First-principles data

We ran r²SCAN on CaPdN [P42/mmc] (remark: metallic, and in good metals electrons carry most of the heat) and found that its electronic thermal conductivity LσT at 300 K (Wiedemann–Franz) is 120 W/m-K, its K/μ is 2.26, its P-wave velocity VP is 5.58 km s⁻¹, its shear-wave speed cs is 2.94 km s⁻¹, its mean sound velocity vm is 3.29 km s⁻¹, its θD is 384 K and its amorphous limit of the lattice thermal conductivity is 0.98 W/m-K.

We ran r²SCAN on LaAlSi2 [P-3m1] (remark: metallic, and in good metals electrons carry most of the heat) and found that its electronic thermal conductivity LσT at 300 K (Wiedemann–Franz) is 25 W/m-K, its K/μ is 1.91, its P-wave velocity VP is 5.61 km s⁻¹, its shear-wave speed cs is 3.12 km s⁻¹, its mean sound velocity vm is 3.47 km s⁻¹, its θD is 370 K and its amorphous limit of the lattice thermal conductivity is 0.85 W/m-K.

We ran r²SCAN on PdCu2 [I4/mmm] (remark: metallic, and in good metals electrons carry most of the heat) and found that its electronic thermal conductivity LσT at 300 K (Wiedemann–Franz) is 350 W/m-K, its K/μ is 3.85, its P-wave velocity VP is 4.74 km s⁻¹, its shear-wave speed cs is 2.08 km s⁻¹, its mean sound velocity vm is 2.35 km s⁻¹, its θD is 301 K and its amorphous limit of the lattice thermal conductivity is 0.91 W/m-K.

When BaZn2 [C2/c] is calculated with r²SCAN (remark: metallic, and in good metals electrons carry most of the heat), the electronic thermal conductivity LσT at 300 K (Wiedemann–Franz) is 9.5 W/m-K, the K/μ is 3.44, the P-wave velocity VP is 2.75 km s⁻¹, the shear-wave speed cs is 1.26 km s⁻¹, the mean sound velocity vm is 1.42 km s⁻¹, the θD is 143 K and the amorphous limit of the lattice thermal conductivity is 0.34 W/m-K.

We ran r²SCAN on YPt3Ge [P4mm] (remark: metallic, and in good metals electrons carry most of the heat) and found that its electronic thermal conductivity LσT at 300 K (Wiedemann–Franz) is 40 W/m-K, its K/μ is 2.49, its P-wave velocity VP is 3.90 km s⁻¹, its shear-wave speed cs is 2.00 km s⁻¹, its mean sound velocity vm is 2.24 km s⁻¹, its θD is 251 K and its amorphous limit of the lattice thermal conductivity is 0.63 W/m-K.

When CaRhAg [Imma] is calculated with r²SCAN (remark: metallic, and in good metals electrons carry most of the heat), the electronic thermal conductivity LσT at 300 K (Wiedemann–Franz) is 18 W/m-K, the K/μ is 2.56, the P-wave velocity VP is 4.54 km s⁻¹, the shear-wave speed cs is 2.30 km s⁻¹, the mean sound velocity vm is 2.58 km s⁻¹, the θD is 286 K and the amorphous limit of the lattice thermal conductivity is 0.71 W/m-K.

When CaMgPd2Ge2 [P-3m1] is calculated with r²SCAN (remark: metallic, and in good metals electrons carry most of the heat), the electronic thermal conductivity LσT at 300 K (Wiedemann–Franz) is 29 W/m-K, the K/μ is 2.22, the P-wave velocity VP is 4.54 km s⁻¹, the shear-wave speed cs is 2.41 km s⁻¹, the mean sound velocity vm is 2.69 km s⁻¹, the θD is 301 K and the amorphous limit of the lattice thermal conductivity is 0.73 W/m-K.

When VSi2 [Fddd] is calculated with r²SCAN (remark: metallic, and in good metals electrons carry most of the heat), the electronic thermal conductivity LσT at 300 K (Wiedemann–Franz) is 29 W/m-K, the K/μ is 1.27, the P-wave velocity VP is 8.94 km s⁻¹, the shear-wave speed cs is 5.55 km s⁻¹, the mean sound velocity vm is 6.11 km s⁻¹, the θD is 784 K and the amorphous limit of the lattice thermal conductivity is 2.1 W/m-K. Experiment gives VSi2 (P6222) a longitudinal speed of sound of 8.757 km/s (ultrasonic) and a Debye temperature of 560 K (calorimetric). Experiment gives VSi2 (P6422) a transverse speed of sound of 5.54 km/s (by ultrasonic measurement).

When WRuIr2 [Cmcm] is calculated with r²SCAN (remark: metallic, and in good metals electrons carry most of the heat), the electronic contribution to the thermal conductivity (WF law, PBEsol, 300 K) is 65 W/m-K, the K/μ is 1.66, the P-wave velocity VP is 5.86 km s⁻¹, the shear-wave speed cs is 3.39 km s⁻¹, the mean sound velocity vm is 3.76 km s⁻¹, the θD is 462 K and the amorphous limit of the lattice thermal conductivity is 1.2 W/m-K.

We ran r²SCAN on Sc2RuSi2 [C2/m] (remark: metallic, and in good metals electrons carry most of the heat) and found that its electronic thermal conductivity LσT at 300 K (Wiedemann–Franz) is 7.0 W/m-K, its K/μ is 1.70, its P-wave velocity VP is 6.93 km s⁻¹, its shear-wave speed cs is 3.98 km s⁻¹, its mean sound velocity vm is 4.42 km s⁻¹, its θD is 510 K and its amorphous limit of the lattice thermal conductivity is 1.2 W/m-K.

We ran r²SCAN on Zr3C2N [P-3m1] (remark: metallic, and in good metals electrons carry most of the heat) and found that its electronic thermal conductivity LσT at 300 K (Wiedemann–Franz) is 60 W/m-K, its K/μ is 1.32, its P-wave velocity VP is 8.45 km s⁻¹, its shear-wave speed cs is 5.18 km s⁻¹, its mean sound velocity vm is 5.72 km s⁻¹, its θD is 729 K and its amorphous limit of the lattice thermal conductivity is 1.9 W/m-K.

We ran r²SCAN on LaRuGe [P4/nmm] (remark: metallic, and in good metals electrons carry most of the heat) and found that its electronic thermal conductivity LσT at 300 K (Wiedemann–Franz) is 11 W/m-K, its K/μ is 2.00, its P-wave velocity VP is 3.96 km s⁻¹, its shear-wave speed cs is 2.17 km s⁻¹, its mean sound velocity vm is 2.42 km s⁻¹, its θD is 256 K and its amorphous limit of the lattice thermal conductivity is 0.59 W/m-K.

We ran r²SCAN on B2 MnNi [Pm-3m] (at 300 K) (remark: metallic, and in good metals electrons carry most of the heat; the lattice part leaves out scattering by electrons, so may be too high) and found that its electronic contribution to the thermal conductivity (WF law, PBEsol, 300 K) is 230 W/m-K, its lattice thermal conductivity is 38 W/m-K, its isotopically pure lattice thermal conductivity is 44 W/m-K, its κL at 100 nm grain size is 27 W/m-K, its thermal diffusivity α (lattice only) is 13 mm²/s, its isochoric volumetric heat capacity is 3.05 MJ/(m³ K) and its mode-heat-capacity-weighted average anharmonic linewidth as a percentage of frequency is 0.34.

We ran r²SCAN on Nb2BP [P63/mmc] (remark: metallic, and in good metals electrons carry most of the heat) and found that its electronic thermal conductivity LσT at 300 K (Wiedemann–Franz) is 32 W/m-K, its K/μ is 1.48, its P-wave velocity VP is 7.79 km s⁻¹, its shear-wave speed cs is 4.65 km s⁻¹, its mean sound velocity vm is 5.14 km s⁻¹, its θD is 633 K and its amorphous limit of the lattice thermal conductivity is 1.6 W/m-K.

We ran r²SCAN on YbNiSi2 [Cmcm] (remark: metallic, and in good metals electrons carry most of the heat) and found that its electronic thermal conductivity LσT at 300 K (Wiedemann–Franz) is 34 W/m-K, its K/μ is 1.78, its P-wave velocity VP is 5.21 km s⁻¹, its shear-wave speed cs is 2.95 km s⁻¹, its mean sound velocity vm is 3.28 km s⁻¹, its θD is 388 K and its amorphous limit of the lattice thermal conductivity is 0.97 W/m-K.

When SrIrAl4Si2 [P4/mmm] is calculated with r²SCAN (remark: metallic, and in good metals electrons carry most of the heat), the electronic thermal conductivity LσT at 300 K (Wiedemann–Franz) is 25 W/m-K, the K/μ is 1.66, the P-wave velocity VP is 6.00 km s⁻¹, the shear-wave speed cs is 3.47 km s⁻¹, the mean sound velocity vm is 3.85 km s⁻¹, the θD is 433 K and the amorphous limit of the lattice thermal conductivity is 1.0 W/m-K.

When Heusler Ni2HfAl [Fm-3m] is calculated with r²SCAN (remark: metallic, and in good metals electrons carry most of the heat), the electronic contribution to the thermal conductivity (WF law, PBEsol, 300 K) is 21 W/m-K, the K/μ is 3.48, the P-wave velocity VP is 4.97 km s⁻¹, the shear-wave speed cs is 2.27 km s⁻¹, the mean sound velocity vm is 2.55 km s⁻¹, the θD is 317 K and the amorphous limit of the lattice thermal conductivity is 0.92 W/m-K. As measured, it has a Debye temperature of 287 K (Heusler).

We ran r²SCAN on Ti6PtSn [Pm-3] (remark: metallic, and in good metals electrons carry most of the heat) and found that its electronic thermal conductivity LσT at 300 K (Wiedemann–Franz) is 6.0 W/m-K, its K/μ is 2.05, its P-wave velocity VP is 5.60 km s⁻¹, its shear-wave speed cs is 3.05 km s⁻¹, its mean sound velocity vm is 3.40 km s⁻¹, its θD is 395 K and its amorphous limit of the lattice thermal conductivity is 0.99 W/m-K.

When Ti2Al3 [P4/m] is calculated with r²SCAN (remark: metallic, and in good metals electrons carry most of the heat), the electronic thermal conductivity LσT at 300 K (Wiedemann–Franz) is 26 W/m-K, the K/μ is 1.36, the P-wave velocity VP is 7.97 km s⁻¹, the shear-wave speed cs is 4.85 km s⁻¹, the mean sound velocity vm is 5.36 km s⁻¹, the θD is 634 K and the amorphous limit of the lattice thermal conductivity is 1.6 W/m-K.

When NiAs-type TiS (300 K) is calculated with r²SCAN (remark: metallic, and in good metals electrons carry most of the heat; the lattice part leaves out scattering by electrons, so may be too high), the electronic thermal conductivity LσT at 300 K (Wiedemann–Franz) is 14 W/m-K, the κ_lat (a axis) is 21 W/m-K, the lattice contribution to the b-axis thermal conductivity is 21 W/m-K and the κph ∥ c is 33 W/m-K. When TiS (α) is measured, the thermal conductivity is 4.81 W/(m K).

When YPt2B2C [I4/mmm] is calculated with r²SCAN (remark: metallic, and in good metals electrons carry most of the heat), the electronic thermal conductivity LσT at 300 K (Wiedemann–Franz) is 16 W/m-K, the K/μ is 2.42, the P-wave velocity VP is 5.51 km s⁻¹, the shear-wave speed cs is 2.84 km s⁻¹, the mean sound velocity vm is 3.18 km s⁻¹, the θD is 405 K and the amorphous limit of the lattice thermal conductivity is 1.1 W/m-K.

We ran r²SCAN on MgNb3S6 [P6322] (remark: metallic, and in good metals electrons carry most of the heat) and found that its electronic thermal conductivity LσT at 300 K (Wiedemann–Franz) is 9.2 W/m-K, its K/μ is 1.51, its P-wave velocity VP is 5.71 km s⁻¹, its shear-wave speed cs is 3.39 km s⁻¹, its mean sound velocity vm is 3.75 km s⁻¹, its θD is 419 K and its amorphous limit of the lattice thermal conductivity is 0.98 W/m-K.

When La3GdO [Pm-3m] is calculated with r2SCAN+rVV10 (remark: metallic, and in good metals electrons carry most of the heat), the electronic contribution to the thermal conductivity (WF law, PBEsol, 300 K) is 16 W/m-K, the K/μ is 1.75, the P-wave velocity VP is 3.53 km s⁻¹, the shear-wave speed cs is 2.01 km s⁻¹, the mean sound velocity vm is 2.23 km s⁻¹, the θD is 220 K and the amorphous limit of the lattice thermal conductivity is 0.46 W/m-K.

We ran r²SCAN on Sc5Ge3 [P63/mcm] (300 K) (remark: metallic, and in good metals electrons carry most of the heat; the lattice part leaves out scattering by electrons, so may be too high) and found that its electronic thermal conductivity LσT at 300 K (Wiedemann–Franz) is 8.5 W/m-K, its κ_lat (a axis) is 7.2 W/m-K, its lattice contribution to the b-axis thermal conductivity is 7.2 W/m-K and its κph ∥ c is 6.8 W/m-K.

We ran r²SCAN on Ti4GaSiC2 [P-6m2] (remark: metallic, and in good metals electrons carry most of the heat) and found that its electronic thermal conductivity LσT at 300 K (Wiedemann–Franz) is 36 W/m-K, its K/μ is 1.30, its P-wave velocity VP is 8.18 km s⁻¹, its shear-wave speed cs is 5.04 km s⁻¹, its mean sound velocity vm is 5.56 km s⁻¹, its θD is 700 K and its amorphous limit of the lattice thermal conductivity is 1.8 W/m-K.

We ran r²SCAN on BaAg2 [P6/mmm] (remark: metallic, and in good metals electrons carry most of the heat) and found that its electronic thermal conductivity LσT at 300 K (Wiedemann–Franz) is 52 W/m-K, its K/μ is 2.24, its P-wave velocity VP is 2.99 km s⁻¹, its shear-wave speed cs is 1.58 km s⁻¹, its mean sound velocity vm is 1.76 km s⁻¹, its θD is 170 K and its amorphous limit of the lattice thermal conductivity is 0.36 W/m-K.

When Ti2AlSi3 [Amm2] is calculated with r²SCAN (remark: metallic, and in good metals electrons carry most of the heat), the electronic thermal conductivity LσT at 300 K (Wiedemann–Franz) is 35 W/m-K, the K/μ is 1.23, the P-wave velocity VP is 8.39 km s⁻¹, the shear-wave speed cs is 5.24 km s⁻¹, the mean sound velocity vm is 5.78 km s⁻¹, the θD is 705 K and the amorphous limit of the lattice thermal conductivity is 1.8 W/m-K.

When TaNbPd [P4/nmm] is calculated with r²SCAN (remark: metallic, and in good metals electrons carry most of the heat), the electronic thermal conductivity LσT at 300 K (Wiedemann–Franz) is 37 W/m-K, the K/μ is 3.14, the P-wave velocity VP is 4.80 km s⁻¹, the shear-wave speed cs is 2.27 km s⁻¹, the mean sound velocity vm is 2.55 km s⁻¹, the θD is 296 K and the amorphous limit of the lattice thermal conductivity is 0.79 W/m-K.

We ran r²SCAN on LaMgAg2In2 [P-3m1] (remark: metallic, and in good metals electrons carry most of the heat) and found that its electronic thermal conductivity LσT at 300 K (Wiedemann–Franz) is 22 W/m-K, its K/μ is 2.65, its P-wave velocity VP is 3.68 km s⁻¹, its shear-wave speed cs is 1.85 km s⁻¹, its mean sound velocity vm is 2.07 km s⁻¹, its θD is 214 K and its amorphous limit of the lattice thermal conductivity is 0.49 W/m-K.

When BaAuAl2 [Cmcm] is calculated with r²SCAN (remark: metallic, and in good metals electrons carry most of the heat), the electronic thermal conductivity LσT at 300 K (Wiedemann–Franz) is 28 W/m-K, the K/μ is 1.76, the P-wave velocity VP is 3.86 km s⁻¹, the shear-wave speed cs is 2.19 km s⁻¹, the mean sound velocity vm is 2.44 km s⁻¹, the θD is 247 K and the amorphous limit of the lattice thermal conductivity is 0.53 W/m-K.

We ran r²SCAN on LaRhSn [P-62m] (remark: metallic, and in good metals electrons carry most of the heat) and found that its electronic thermal conductivity LσT at 300 K (Wiedemann–Franz) is 6.3 W/m-K, its K/μ is 2.98, its P-wave velocity VP is 4.08 km s⁻¹, its shear-wave speed cs is 1.97 km s⁻¹, its mean sound velocity vm is 2.21 km s⁻¹, its θD is 231 K and its amorphous limit of the lattice thermal conductivity is 0.55 W/m-K. Measurements on it find a Debye temperature of 241 K (hexagonal ZrNiAl-type, single crystal, calorimetric, specific heat).

We ran r²SCAN on Cu6AgIn [P-6m2] (remark: metallic, and in good metals electrons carry most of the heat) and found that its electronic thermal conductivity LσT at 300 K (Wiedemann–Franz) is 170 W/m-K, its K/μ is 3.58, its P-wave velocity VP is 4.41 km s⁻¹, its shear-wave speed cs is 1.99 km s⁻¹, its mean sound velocity vm is 2.24 km s⁻¹, its θD is 281 K and its amorphous limit of the lattice thermal conductivity is 0.83 W/m-K.